DFT results

| compound | symmetry | functional | remark | result | experimental value |
|---|---|---|---|---|---|
| O<sub>7</sub>SrV<sub>2</sub>Zn | P2<sub>1</sub>/c, no. 14 | r2SCAN meta-GGA | - | vibrational entropy at 50 K 18 J/(mol K); vibrational entropy at 100 K 65 J/(mol K); vibrational entropy at 200 K 158 J/(mol K); vibrational entropy at 298 K 233 J/(mol K); vibrational entropy at 600 K 394 J/(mol K); vibrational entropy at 1000 K 526 J/(mol K) | - |
| amorphous 59.2SiO<sub>2</sub>–12.4La<sub>2</sub>O<sub>3</sub>–22.5TiO<sub>2</sub>–5.9Al<sub>2</sub>O<sub>3</sub> (mol%) | - | r2SCAN+rVV10 | a learned potential made the glass | vibrational entropy S<sub>vib</sub> at room temperature 2.04 k_B per atom; zero-point energy (ZPE) 87.4 meV/atom | - |
| Y2Rh4AlGe3 | P-4m2 | r2SCAN meta-GGA | - | formation energy relative to the convex hull 70 meV/atom; cohesive energy per atom 5.48 eV/atom; electronic density of states at the Fermi level N(E<sub>F</sub>) 0.74 per eV per atom; bare electronic specific heat coefficient γ 17.5 mJ/(mol K²); density ρ 7.93 g/cc | - |
| Co<sub>3</sub>GaTb<sub>3</sub> | Cmcm, no. 63 | r2SCAN meta-GGA | - | formation energy relative to the convex hull 54 meV/atom; electronic density of states at the Fermi level N(E<sub>F</sub>) 0.55 per eV per atom; bare electronic specific heat coefficient γ 9.10 mJ/(mol K²); density ρ 8.94 g/cc; M<sub>tot</sub> (excl. 4f) 2.95 μB per formula unit | - |
| Ba2Sr3In4 | P-3m1 | r2SCAN meta-GGA | - | formation energy relative to the convex hull 64 meV/atom; cohesive energy per atom 2.58 eV/atom; electronic density of states at the Fermi level N(E<sub>F</sub>) 0.61 per eV per atom; bare electronic specific heat coefficient γ 12.96 mJ/(mol K²); density ρ 4.82 g/cc | - |
| AlO<sub>4</sub>Sb | P2<sub>1</sub>/c, no. 14 | r2SCAN, quasi-harmonic to first order, at constant pressure, with the electrons' part, if any | - | heat capacity at constant pressure at room temperature (r2SCAN) 103.2 J/(mol K) | - |
| Ga<sub>3</sub>SbTi<sub>12</sub> | Pmmm, no. 47 | r2SCAN meta-GGA | - | formation energy relative to the convex hull 14 meV/atom; cohesive energy per atom 4.56 eV/atom; electronic density of states at the Fermi level N(E<sub>F</sub>) 0.97 per eV per atom; bare electronic specific heat coefficient γ 36.6 mJ/(mol K²); density ρ 5.63 g/cc; formation energy with SOC -0.356 eV/atom | - |
| CuF<sub>12</sub>Pt<sub>2</sub> | P-1, no. 2 | r2SCAN+rVV10 | - | formation energy relative to the convex hull 0.0 meV/atom; cohesive energy per atom 3.29 eV/atom; electronic density of states at the Fermi level N(E<sub>F</sub>) 0.55 per eV per atom; bare electronic specific heat coefficient γ 19.5 mJ/(mol K²); density ρ 6.32 g/cc; formation energy with SOC -1.520 eV/atom | - |
| Ag<sub>2</sub>NiS<sub>4</sub>Sn | I-4, no. 82 | PBEsol+DMFT | - | coefficient of the T-linear term in the electronic heat capacity 30.256 mJ/(mol K²) | - |
| MoPd₂Ag | P4/mmm | r2SCAN meta-GGA | - | formation energy relative to the convex hull 25 meV/atom; cohesive energy per atom 4.22 eV/atom; electronic density of states at the Fermi level N(E<sub>F</sub>) 0.55 per eV per atom; bare electronic specific heat coefficient γ 5.20 mJ/(mol K²); density ρ 11.18 g/cc | - |
| CH<sub>2</sub>N<sub>4</sub> | P1, no. 1 | r2SCAN+rVV10 | - | vibrational entropy at 50 K 13.3 J/(mol K); vibrational entropy at 100 K 34.3 J/(mol K); vibrational entropy at 200 K 65.1 J/(mol K); vibrational entropy at 298 K 88.2 J/(mol K); vibrational entropy at 600 K 149.8 J/(mol K); vibrational entropy at 1000 K 215.6 J/(mol K) | standard entropy = 96.39 J/(mol K) (298.15 K, vacuum adiabatic calorimetry from 5 K) |
| FrLuMo<sub>2</sub>O<sub>8</sub> | P-3m1, no. 164 | r2SCAN+U | - | heat capacity at 50 K and constant volume 80 J/(mol K); heat capacity at 100 K and constant volume 139 J/(mol K); heat capacity at 200 K and constant volume 200 J/(mol K); heat capacity at 298 K and constant volume 232 J/(mol K); heat capacity at 600 K and constant volume 274 J/(mol K); heat capacity at 1000 K and constant volume 289 J/(mol K) | - |